Q: What does HSE06 give for GeN8Si4Sn (I-4)?
A: The calculated widest band gap in the vicinity of the Fermi level is 4.179 eV and the calculated highest occupied to lowest unoccupied eigenvalue gap is 4.179 eV.

Experimentally, Pb3O4 (P42/mbc) has a band gap of 2.1 eV (n-type).
Task: estimate the r²SCAN result for Mo substituting for Pb (3-fold site) in Pb3O4 (P42/mbc) (1 in 12).
Answer: calculated widest band gap in the vicinity of the Fermi level 1.406 eV and calculated highest occupied to lowest unoccupied eigenvalue gap 1.406 eV

Q: What does PBEsol give for Te-site Br (site 3 of 3) in Ba2MnTe3 (Pnma) (on 1 of 24 sublattice sites) (remark: not the ground state)?
A: The calculated widest band gap in the vicinity of the Fermi level is 0.605 eV and the calculated highest occupied to lowest unoccupied eigenvalue gap is 0.000 eV.

Q: What does HSE06 give for a neutral As vacancy defect in AsHSr (P21/m) (48-atom simulation cell)?
A: The calculated widest band gap in the vicinity of the Fermi level is 1.394 eV and the calculated highest occupied to lowest unoccupied eigenvalue gap is 0.000 eV.

Task: estimate the HSE06 result for Sc-site Y (site 1 of 3) in AlIn3N7Sc3 (R3m) (on 1 of 9 sublattice sites).
Answer: calculated widest band gap in the vicinity of the Fermi level 2.221 eV and calculated highest occupied to lowest unoccupied eigenvalue gap 2.221 eV

Task: estimate the PBE0 result for FeRh2Se4 (P-1) (remark: doubtful).
Answer: calculated widest band gap in the vicinity of the Fermi level 1.319 eV and calculated highest occupied to lowest unoccupied eigenvalue gap 1.319 eV

Q: What does HSE06 give for Cl-site O (next to 1 Mg and 2 Mn) in a sheet of Cl6Mg2Mn (on 1 of 18 sublattice sites)?
A: The calculated widest band gap in the vicinity of the Fermi level is 3.067 eV, the calculated highest occupied to lowest unoccupied eigenvalue gap is 1.287 eV, the cell spin magnetic moment is 14 Bohr magnetons and the maximum local spin moment is 4.605 Bohr magnetons.

Experiment gives undoped CuGaS2 (chalcopyrite, I-42d) a band gap of 2.43 eV (300 K).
Task: estimate the HSE06 result for Ga-site Rh in chalcopyrite CuGaS2 (on 1 of 8 sublattice sites).
Answer: calculated widest band gap in the vicinity of the Fermi level 0.934 eV and calculated highest occupied to lowest unoccupied eigenvalue gap 0.000 eV

Q: What does vdW-DF-cx give for BaFeO8S2 (P-3)?
A: The calculated widest band gap in the vicinity of the Fermi level is 1.827 eV and the calculated highest occupied to lowest unoccupied eigenvalue gap is 0.000 eV.

Q: What does PBEsol give for a neutral K vacancy in K2Na3AuO4 (C2/m) (30-atom cell) (remark: doubtful: the moment doesn't fit the electron count, so bands are partly filled on this k-mesh)?
A: The calculated widest band gap in the vicinity of the Fermi level is 1.855 eV and the calculated highest occupied to lowest unoccupied eigenvalue gap is 0.000 eV.

As measured, Ga3In2N5 (alloy, P63mc) has a band gap of 2.05 eV (film, optical transmission).
Q: What does DSH give for Ga-site Cd (site 2 of 2) in Ga3In2N5 (Imm2) (on 1 of 9 sublattice sites) (remark: doubtful: the run may have ended in a false, metastable or unconverged electronic or spin state)?
A: The calculated widest band gap in the vicinity of the Fermi level is 0.826 eV, the calculated highest occupied to lowest unoccupied eigenvalue gap is 0.000 eV, the cell spin magnetic moment is 0.500 Bohr magnetons and the maximum local spin moment is 0.200 Bohr magnetons.

Task: estimate the HSE06 result for Ag2In2S3Te (C2).
Answer: calculated widest band gap in the vicinity of the Fermi level 1.341 eV and calculated highest occupied to lowest unoccupied eigenvalue gap 1.341 eV

Q: What does LDA give for Sn-site Ag in Ruddlesden-Popper Ba2O4Sn (on 1 of 5 sublattice sites)?
A: The calculated widest band gap in the vicinity of the Fermi level is 1.976 eV and the calculated highest occupied to lowest unoccupied eigenvalue gap is 0.030 eV.

Q: What does HSE12 give for Bi substituting for P in ZnSiPAs (I212121) (1 in 8)?
A: The calculated widest band gap in the vicinity of the Fermi level is 1.851 eV and the calculated highest occupied to lowest unoccupied eigenvalue gap is 1.851 eV.

Q: What does PBEsol give for Te-site Bi in F6GeTe2Zn3 (C2) (12.5% Bi-doped) (remark: doubtful: the moment doesn't fit the electron count, so bands are partly filled on this k-mesh)?
A: The calculated widest band gap in the vicinity of the Fermi level is 0.861 eV and the calculated highest occupied to lowest unoccupied eigenvalue gap is 0.000 eV.

Task: estimate the TASK result for Si-site Bi in InSiTe3 (P-31m) (on 1 of 6 sublattice sites).
Answer: calculated widest band gap in the vicinity of the Fermi level 0.373 eV and calculated highest occupied to lowest unoccupied eigenvalue gap 0.000 eV